DFT results

As2HfNbTe2 [Imm2] by r2SCAN meta-GGA => mean Hf Bader volume 14.0 Å3, mean Nb Bader volume 14.6 Å3, mean As Bader volume 23.1 Å3, mean Te Bader volume 29.1 Å3
HfO2-MgO glass (molar ratio 84:16) by r²SCAN+rVV10 (remark: a learned potential made the glass) => harmonic cV at 100 K 0.121 J g⁻¹ K⁻¹, harmonic cV at 150 K 0.181 J g⁻¹ K⁻¹, harmonic cV at 200 K 0.230 J g⁻¹ K⁻¹, harmonic cV at 250 K 0.266 J g⁻¹ K⁻¹, harmonic cV at room temperature 0.292 J g⁻¹ K⁻¹, harmonic cV at 400 K 0.326 J g⁻¹ K⁻¹
CrInSe4Zn [Imma] by r2SCAN meta-GGA => elastic constant C44 40.5 GPa, elastic constant C55 40.4 GPa, elastic constant C66 20.9 GPa
AcAgCaTe3 [P2_1/m], Te vacancy, Wyckoff site 2e at 0.75, 0.25, 0.99, growth conditions giving the lowest defect formation energy by r²SCAN+rVV10 with HSE06 band edges (remark: further charges may be stable) => formation energy in the +2 charge state with the Fermi level at the valence band maximum 1.19 eV, formation energy in the +1 charge state with the Fermi level at the valence band maximum 1.68 eV, formation energy in the 0 charge state with the Fermi level at the valence band maximum 2.30 eV
C19H17N [P2_1] by r²SCAN+rVV10 => shear modulus G 3.2 GPa, Young modulus 8.7 GPa, Poisson's ratio ν 0.36, mass per unit volume 1.27 g/cm3, bulk modulus (K) 9.4 GPa, universal elastic anisotropy index 3.5
PdPtTi [Pnma] by r2SCAN meta-GGA => unscreened plasma energy of the conduction electrons 2.63 eV, minimum unscreened plasma energy over polarizations 2.13 eV, energy of the lowest plasmon mode 11.21 eV, percentage of solar radiation absorbed by an opaque slab 43 %, luminous transmittance T_lum for a 10 nm thin film 18 %, width of the hyperbolic frequency range 0.00 eV
AlMn3Nb2 [P6_3/mmc] by r²SCAN+rVV10, from the optical spectrum => Drude plasma frequency 1.79 eV
TaRh [P4/mmm] by RPA@PBEsol (remark: doubtful: it includes the strain energy of another functional's geometry) => formation enthalpy -0.49 eV atom⁻¹
CdHg3ZnS5 [Imm2], at 2 GPa by GGA-PBEsol => lowest zone-centre optic mode frequency (negative when imaginary) 17.62 cm^-1
Ti4MoCu3 [P4mm] by HSE06 hybrid DFT => lowest zone-centre optic mode frequency (negative when imaginary) 75.15 cm^-1
Ga3Mg2Zn [Cm] by r2SCAN meta-GGA => density of states at the Fermi level 0.20 per eV per atom
As3Ca4La2O2 [I4/mmm] by r2SCAN meta-GGA => cell volume per atom 23.1 Å³/atom
BiCu2O4 [I41/a] by GW (G₀W₀@HSE06) => computed direct band gap 1.79 eV, QP renormalization factor Z_VBM 0.75, quasiparticle renormalization factor Z at the CBM 0.73
ordered BaAu3Ge0.5Si0.5 [C2/m] by r2SCAN meta-GGA => electric field gradient Vzz at Si 1.12 ×10²¹ V/m², η of the EFG at Si 0.02
Au12InMg3 [P4/mmm], neutral Mg vacancy (site 2 of 2), 32 atoms per supercell by r²SCAN-L => electronic density of states near the Fermi level (within about 0.4 eV) 0.308 states/eV per atom
β-aluminum titanate [Cmcm] by HSE06 hybrid DFT => high-frequency dielectric constant ε∞ 3.63, lowest zone-centre optical mode frequency 162 cm^-1, maximum zone-center phonon frequency with LO-TO splitting 975 cm^-1
Al2As4Ba2Ca [C2/m] by PET-OMAD-S (machine-learned potential) => lowest zone-centre optic mode frequency (negative when imaginary) 56.16 cm^-1, mean phonon thermal conductivity κph at a temperature of 300 K 2.083 W m⁻¹ K⁻¹, direction-averaged lattice contribution to the thermal conductivity at room temperature with every element isotopically pure 2.088 W m⁻¹ K⁻¹
antimony telluride (Sb2Te3) [P-3m1], uniaxial strain ε = +1% along [1-100] by HSE06+D3 => unit-cell edge length a 4.272 Å, lattice parameter c 10.55 Å, mass per unit volume 6.276 g/cm3, average nearest-neighbor distance ⟨dNN⟩ 3.011 Å, shortest center-to-vertex distance in the Te coordination polyhedron 2.976 Å, maximum distance from Te to its first-shell neighbors 3.149 Å; vs measured: unstrained Sb2Te3 (R-3m): density 6.44 g/cm³ (298 K)
zinc-blende cadmium selenide [F-43m], uniaxial strain ε = -1.6% along [111] by WC => cell volume per atom 27.9 Å³/atom; vs measured: unstrained CdSe (P63mc): volume 28.05 Å³/atom (diffraction)
VNbSe2Te2 [P-6m2] by DFT-LDA => electronic density of states near the Fermi level (within about 0.2 eV) 0.888 states/eV per atom, degree of spin polarisation around EF 3.65 %, maximum site-projected spin moment 0.622 μB
Bi12SiO20 [I23], interstitial H, in the growth that favours it most by r²SCAN with HSE06 band edges => formation energy with the Fermi level at midgap 0.33 eV
Ir5RuV4 [P4/mmm] by r2SCAN meta-GGA => intraband plasma frequency 6.09 eV, vF,rms 4.44 ×10⁵ m/s, resistivity–mean free path product (ρλ) 6.39 ×10⁻¹⁶ Ω m², minimum plasma frequency 4.83 eV, largest intraband plasma frequency 6.63 eV, product of resistivity and electron mean free path along the most favourable axis 5.17 ×10⁻¹⁶ Ω m²
K2PtTeSe [Imm2] by r²SCAN+rVV10 => E above hull 17 meV/atom, cohesive energy of the solid 3.62 eV atom⁻¹, mass per unit volume 5.48 g/cm3, SOC-corrected formation energy -0.960 eV atom⁻¹
Co3Mn2Si [Cmmm], (001) in-plane biaxial strain of +3% by GGA-PBEsol => maximum distance from Mn to its first-shell neighbors 2.880 Å, perpendicular strain ε⊥ along the (001) normal -2.990 %
elpasolite cesium sodium indium chloride by GGA-PBEsol (remark: doubtful) => hole effective mass mh* harmonically averaged over directions 1.584 m_e
Pd2Sc7Se2 [Imm2] by r2SCAN meta-GGA => R(450 nm) 34 %, R(550 nm) 41 %, R(633 nm) 49 %, R(650 nm) 51 %
Li8Pb3 [R-3m], holes by HSE06 + SOC => thermoelectric power at 600 K and a carrier density of 1e+18 cm⁻³ 3 μV K⁻¹, thermoelectric power at 600 K and a carrier density of 1e+19 cm⁻³ 3 μV K⁻¹, thermoelectric power at 600 K and a carrier density of 1e+20 cm⁻³ 3 μV K⁻¹
NbPd12Sc3 [P4/mmm] by r2SCAN meta-GGA => formation enthalpy -0.78 eV atom⁻¹
ordered Mg0.5Zn0.5O [C2/m], 4 GPa by PET-MAD-S 1.6+D3(BJ) (machine-learned potential) => cell volume per atom 9.2 Å³/atom
(101) Ge2Ru2Tb surface [I4/mmm], top layer a half-occupied layer of Tb, then Ru by r2SCAN meta-GGA => E_vac − EF 3.78 eV
gamma-NOTa by r2SCAN meta-GGA => cell volume per atom 13.5 Å³/atom; vs measured: volume 13.51 Å³/atom (diffraction)
LaPPt [I4_1md] by r2SCAN meta-GGA => ab-plane electron-phonon resistivity at room temperature 72.96 micro-ohm cm, e-ph resistivity at room temperature (I ∥ c) 164.4 micro-ohm cm, EPC constant λ 0.426, electron mean free path at room temperature 3.651 nm